We ran DFT-r2SCAN on tetragonal HfTi₂Pt₄Sb₄ (I-42m) (evaluated at temperature T = 600 K) and found that its median MFP of heat-carrying phonons is 59 nm, its median heat-carrier speed is 2.1 km/s and its median relaxation time of heat-carrying phonons is 23 ps.
We ran BEEF-vdW on lead substituting for silver (Pb_Ag) in orthorhombic AgCu₄Al₃ (Pmma) (1 of 4 replaced) (remark: doubtful: it includes the strain energy of another functional's geometry) and found that its energy of substitution is 1.67 eV.
When orthorhombic Ba₃Pt₂In₃ (Cmcm) is calculated with DFT-r2SCAN, the average volume per atom is 30.9 Å³ per atom.
When tetragonal calcium tungstate is calculated with DFT-r2SCAN, the elastic stiffness constant C11 is 153 GPa, the elastic stiffness constant C12 is 66.9 GPa, the elastic stiffness constant C13 is 48.3 GPa, the elastic stiffness constant C33 is 135 GPa, the elastic stiffness constant C44 is 34.0 GPa and the elastic stiffness constant C66 is 42.2 GPa. When it is measured, the C11 is 146 GPa (tetragonal, single crystal, 298 K), the C12 is 55.4 GPa (single crystal, 293 K), the C13 is 50.4 GPa (single crystal, 293 K), the C33 is 128 GPa (single crystal, 293 K), the C44 is 33.61 GPa (300 K, ultrasound velocities) and the C66 is 40.7 GPa (scheelite, single crystal, 298 K).
When tetragonal CoNi₄ (I4/m) ([110], [001] shear strain component = +1.5%) is calculated with HISS, the density of states within about 0.2 eV of the Fermi energy is 0.252 states/eV per atom, the spin polarization near the Fermi level is -22.44 % and the maximum site-projected spin moment is 2.226 μB.
When a-SiAlBaOxNy (Si:Al:Ba = 66:26:8, O:N = 66:34) is calculated with r2SCAN+rVV10 (remark: a learned potential made the glass), the harmonic phonon specific heat at 100 K is 0.211 J/(g K), the harmonic phonon specific heat at 150 K is 0.344 J/(g K), the harmonic phonon specific heat at 200 K is 0.461 J/(g K), the harmonic phonon specific heat at 250 K is 0.559 J/(g K), the harmonic phonon specific heat at 300 K is 0.641 J/(g K) and the harmonic phonon specific heat at 400 K is 0.763 J/(g K).
We ran PET-OMAD-S (machine-learned potential) on trigonal SrCaCu₂As₂ (P-3m1) (-0.75% strain applied along the [0001] axis) and found that its strain energy per atom is 0.253 meV per atom and its σ (uniaxial, tension positive) is -0.519 GPa.
When orthorhombic La₅PdTe₂ (Pbam) is calculated with r2SCAN+rVV10, the mean net atomic charge of La from Bader analysis is 1.03 e, the mean net atomic charge of Pd from Bader analysis is -2.01 e and the mean net atomic charge of Te from Bader analysis is -1.56 e.
When orthorhombic LiAlSiO₄·H₂O (Pna2₁) is calculated with DFT-r2SCAN, the average on-site IFC (Li) is 83 N/m, the average on-site IFC (Al) is 472 N/m, the average on-site IFC (H) is 279 N/m, the average on-site IFC (Si) is 771 N/m and the average on-site IFC (O) is 394 N/m.
When triclinic AgFe₂Mo₃O₁₂ (P-1) is calculated with r2SCAN+U, the mass density is 4.52 g/cc and the energy above the convex hull of competing phases is 19 meV per atom.
When cubic Ba₃Fe₂O₅Br₂ (I2₁3) is calculated with r2SCAN+rVV10 (remark: not the ground state), the maximum site-projected spin moment is 3.796 μB.
When rhombohedral LiPd₂S₃ (R-3m) is calculated with r2SCAN+rVV10, the formation energy is -0.58 eV/atom.
We ran DFT (LDA) on the (100) surface plane of tetragonal HfMn₂P₂ (I4/mmm) (d_slab = 3.8 Å) and found that its density of states within about 0.2 eV of the Fermi energy is 0.816 states/eV per atom, its spin polarization near the Fermi level is -27.19 % and its maximum site-projected spin moment is 1.931 μB.
We ran DFT-r2SCAN on ScPtAl4Ge2 (R-3m) and found that its shear modulus is 57.4 GPa, its Young's modulus is 144 GPa, its Poisson's ratio (μ) is 0.25, its mass density is 5.52 g/cc, its bulk modulus of elasticity is 96.6 GPa and its A^U is 0.16.
When orthorhombic BaMgSeS (Pmm2) is calculated with r2SCAN+SOC, the formation energy is -1.96 eV/atom.
We ran DFT-r2SCAN on a neutral Mn vacancy in MnFe2Ge3 (Cmmm) (Mn-rich) and found that its ΔEf is 1.03 eV.
We ran DFT-r2SCAN on triclinic KNaCdSiS₂Se₂ (P1) (remark: without LO-TO splitting) and found that its highest phonon wavenumber at q = 0 (without LO–TO splitting) is 531 cm-1.
When orthorhombic ZrTiC (Pmmn) is calculated with DFT-r2SCAN, the energy above the ground-state hull is 58 meV per atom, the E_coh per atom is 6.69 eV/atom and the mass density is 5.46 g/cc.
We ran DFT-r2SCAN on Ca2MgAu2 (P4/mbm) and found that its average volume per atom is 24.5 Å³ per atom.
When hexagonal Zr₅GeBi₃ (P6₃/mcm) is calculated with DFT-r2SCAN, the mean net atomic charge of Zr from Bader analysis is 1.12 e, the mean net atomic charge of Ge from Bader analysis is -1.40 e and the mean net atomic charge of Bi from Bader analysis is -1.41 e.
When tetragonal Ca₂RhSn₈ (P4/mmm) is calculated with DFT-r2SCAN, the Fermi-level density of states g(EF) in the presence of SOC is 0.26 per eV per atom.
We ran r2SCAN with HSE06 band edges on the interface between Mg and c-BN(001) (remark: this method failed its lab check) and found that its Schottky barrier height for electrons is 3.12 eV and its Schottky barrier height for holes is 2.67 eV.
When copper at an interstitial site (Cuᵢ) in rhombohedral scandium carbodiimide (Sc₂(CN₂)₃) (R-3c) is calculated with r2SCAN with HSE06 band edges, the E(2+/1+) - E_VBM is 1.08 eV, the E_CBM - E(2+/1+) is 3.59 eV, the E(1+/1-) - E_VBM is 3.76 eV, the E_CBM - E(1+/1-) is 0.91 eV, the E(1-/2-) - E_VBM is 4.37 eV and the E_CBM - E(1-/2-) is 0.30 eV.
When triclinic KMo₂O₄ (P1) (temperature: 900, bands: hse06, carriers: electrons, doping: 19) is calculated with r2SCAN's bands fitted to HSE06's (with spin-orbit coupling), the HSE06+SOC band gap of the bands used is 0.84 eV.
When a zinc interstitial (Znᵢ) in ilmenite-type zinc metatitanate is calculated with DFT-HSE06 (remark: further charges may be stable), the zero-phonon transition energy for hole capture by the q = +1 defect is 3.85 eV, the lattice reorganization energy λ (h⁺ capture, initial q = +1) is 0.87 eV, the avg. phonon energy (h⁺ capture at q = +1) is 78 meV, the lower bound to the Huang-Rhys S factor for hole capture at a centre in charge state +1 is 11.2, the classical barrier height Eb for nonradiative h⁺ capture at q = +1 is 2.58 eV and the emission peak energy for radiative hole capture in charge state +1 is 2.99 eV.
When Fe13Pt3 (Amm2) is calculated with DFT-r2SCAN, the elastic stiffness constant C11 is 237 GPa, the elastic stiffness constant C12 is 175 GPa, the elastic stiffness constant C13 is 171 GPa, the elastic stiffness constant C22 is 308 GPa, the elastic stiffness constant C23 is 90.5 GPa and the elastic stiffness constant C33 is 315 GPa.
We ran DFT-PBEsol on rhombohedral Zr₃Mo₃N₄ (R32) and found that its density of states within about 0.2 eV of the Fermi energy is 0.514 states/eV per atom, its G_VRH is 124.9 GPa, its VRH-averaged elastic modulus E is 324.0 GPa, its elastic constant C11 is 428.4 GPa, its elastic constant C12 is 150.4 GPa and its elastic constant C13 is 209.1 GPa.
We ran DFT-r2SCAN on rhombohedral TlRu(SO₄)₂ (R-3) and found that its energy above the ground-state hull is 0.0 meV per atom, its E_coh per atom is 4.39 eV/atom, its mass density is 4.96 g/cc and its formation energy with SOC is -1.286 eV/atom.
We ran DFT-r2SCAN on hexagonal strontium cyanamide (SrCN₂) (P6₃/mmc) and found that its average volume per atom is 17.2 Å³ per atom. Measurements on SrCN2 (R-3m) find a volume of 17.12 Å³/atom (293 K, diffraction).
We ran isotropic Eliashberg theory in r2SCAN on tetragonal Hf₃Si₂ (P4/mbm) and found that its superconducting critical temperature Tc (isotropic Migdal–Eliashberg, r2SCAN) is 0.3 K.
When LiPb2BiSe4 (P2/m) is calculated with r2SCAN+rVV10, the electron effective mass m* is 0.13 m_e.
When a chlorine vacancy (V_Cl) in matlockite-type neodymium oxychloride is calculated with r2SCAN with HSE06 band edges (remark: further charges may be stable), the zero-phonon transition energy for hole capture by the q = 0 defect is 4.67 eV, the avg. phonon energy (h⁺ capture at q = 0) is 34 meV and the emission peak energy for radiative hole capture in charge state 0 is 3.87 eV.